For Au, the first ionisation energy is 9.23 eV.

The first ionisation energy of Hg is 10.44 eV.

The element Tl has a first ionisation energy of 6.11 eV.

In the gas phase, Pb has a first ionisation energy of 7.42 eV as a free atom.